DFT results

1. Fe2RhPt3 in Cmmm, no. 65: r2SCAN absolute local spin moment on Fe including SOC 3.41 Bohr magnetons, absolute local spin moment on Rh including SOC 0.78 Bohr magnetons, absolute local spin moment on Pt including SOC 0.41 Bohr magnetons, net spin moment μS from a spin-orbit calculation 8.53 μB per formula unit
2. beta-cristobalite silicon dioxide in I-42d, no. 122, (100) plane strained biaxially by +1.2%: PBEsol V/N 15.5 A^3/atom [lab value: unstrained SiO2 (P3121): volume = 12.58 Å³/atom (diffraction)]
3. Rb3NpO4(OH)2·H2O in P21/c, no. 14: HSE06 calculated direct band gap 3.68 eV, bandgap calculated with spin–orbit coupling (SOC) 3.31 eV, calculated Eg^dir (with SOC) 3.31 eV
4. YMo0.5Mn0.5B4 in Pbam, no. 55, random solid solution: r2SCAN V/N 10.2 A^3/atom
5. Fr2KErCl6 in Fm-3m: r2SCAN+rVV10 shifted to the HSE06 gap direct optical absorption onset E_onset at 10 μm⁻¹ 6.90 eV, direct contribution to the absorption coefficient at 589 nm 0.00 per μm, ideal solar cell efficiency η (thickness L = 0.5 μm, direct absorption) 0.0 %
6. YMn2Si2 in I4/mmm, no. 139: r2SCAN theoretical density 5.36 g cm⁻³, E_compound − E_competing phases -49 meV atom⁻¹, atomization energy per atom 4.61 eV/atom, N(EF) 0.38 per eV per atom [lab value: density = 5.18 g/cm³ (ThCr2Si2 type, powder, 293 K, from lattice constants, neutron diffraction)]
7. Bi5Nb2O12 in C2/m, no. 12: r2SCAN theoretical density 8.32 g cm⁻³
8. InGaAs2(112) [zincblende (110)]/Bi2O2Se(103) heterojunction: r2SCAN+rVV10 with HSE06 band edges barrier height for holes going from InGaAs2 to Bi2O2Se 0.755 eV
9. Sr4P3 in I-43d, no. 220: r2SCAN+rVV10 EFG Vzz (Sr) -2.77 ×10²¹ V/m², Sr quadrupolar asymmetry parameter ηQ 0.00, magnitude of e²qQ/h at the Sr site 20.4 MHz, maximum strontium nuclear quadrupole resonance (NQR) frequency 3.40 MHz, EFG Vzz (P) 1.63 ×10²¹ V/m², P quadrupolar asymmetry parameter ηQ 0.00
10. In3PO7 in R3m: LDA ΔEf -1.98 eV/atom
11. NbW3S5Se3 in P3m1, no. 156, neutral missing S atom (site 2 of 5), 36-atom supercell, elemental reference states: HSE06+D3(BJ) (remark: doubtful: it includes the strain energy of another functional's geometry) formation energy E_f 4.37 eV
12. RhSb/AlN(10-10) interface: r2SCAN with HSE06 band edges (remark: this method failed its lab check) n-type Schottky barrier height 2.88 eV, p-type Schottky barrier height 2.73 eV
13. TlFe2S3 in P21/m, no. 11: r2SCAN vibrational free energy at 50 K 34 meV atom⁻¹, vibrational free energy at 100 K 27 meV atom⁻¹, vibrational free energy at 200 K 4 meV atom⁻¹, vibrational free energy at 298 K -29 meV atom⁻¹, vibrational free energy at 600 K -174 meV atom⁻¹, vibrational free energy at 1000 K -423 meV atom⁻¹
14. EuAlSn in P63/mmc, no. 194: r2SCAN resistivity × MFP, worst axis 114 ×10⁻¹⁶ Ω m², degree of spin polarization of the current 39 %
15. ordered Ge0.25Si0.75O2 in P3221, no. 154: r2SCAN linear strain along a (%) per 1% increase in volume 0.38, relative change in cell parameter c (%) for a relative volume change of 1% 0.24
16. ZnMoO4 in I41/a: PBEsol theoretical density 5.679 g cm⁻³, average nearest-neighbor distance 1.831 Å, lattice parameter a 4.791 Å, avg. NN distance at the Zn site (8 neighbors) 2.289 Å [lab value: ZnMoO4 (P-1): density = 4.34 g/cm³]
17. R3c BiFeO3(11-20) on F-43m ZnS(110): r2SCAN+rVV10 with HSE06 band edges barrier height for holes going from BiFeO3 to ZnS -0.87 eV, barrier height for electrons going from ZnS to BiFeO3 -0.89 eV
18. Pt(110) deposited on SrIn2O4(001): r2SCAN+rVV10 shortest interatomic distance across the interface 2.01 Å, interface dipole potential step ΔV 1.19 eV
19. BaCa2LaMnFeNb2O12 in Cc, no. 9: r2SCAN maximum altermagnetic spin splitting 0.33 eV, mean altermagnetic spin-splitting energy ⟨ΔE⟩ 0.079 eV, energy of the lowest non-altermagnetic order relative to the lowest altermagnetic order 16.8 meV per magnetic atom
20. Ba3Hf2S7 in Cmmm, no. 65: r2SCAN+rVV10 per-atom electron population of the occupied Ba(5p) states 6.0, centre of gravity of the occupied Ba 5p states with respect to the top of the valence band -12.77 eV, per-atom electron population of the occupied Hf(5d) states 2.8, per-atom electron population of the occupied S(3p) states 5.0, centre of gravity of the occupied S 3p states with respect to the top of the valence band -2.17 eV
21. Fe2RhO6 in P42/mnm, no. 136: r2SCAN+U per-atom electron population of the occupied Fe(3d) states 5.6, normalized first moment of the occupied Fe 3d projected density of states about EF -6.29 eV, per-atom electron population of the occupied Rh(4d) states 6.7, normalized first moment of the occupied Rh 4d projected density of states about EF -4.21 eV, per-atom electron population of the occupied O(2p) states 4.9, normalized first moment of the occupied O 2p projected density of states about EF -3.53 eV
22. Sb36As28Se36 glass: r2SCAN+rVV10 (remark: a learned potential made the glass) mass per unit volume 5.31 g cm⁻³
23. AuIn2 in C2/m: r2SCAN PDOS(EF) of gold 5d orbitals per eV per atom of Au 0.064, PDOS(EF) of indium 5s orbitals per eV per atom of In 0.091, PDOS(EF) of indium 5p orbitals per eV per atom of In 0.31
24. ScAuGa2 in P4/mmm, no. 123: r2SCAN PDOS(EF) of scandium 3d orbitals per eV per atom of Sc 0.66, PDOS(EF) of gold 5d orbitals per eV per atom of Au 0.13, PDOS(EF) of gallium 4s orbitals per eV per atom of Ga 0.043, PDOS(EF) of gallium 4p orbitals per eV per atom of Ga 0.24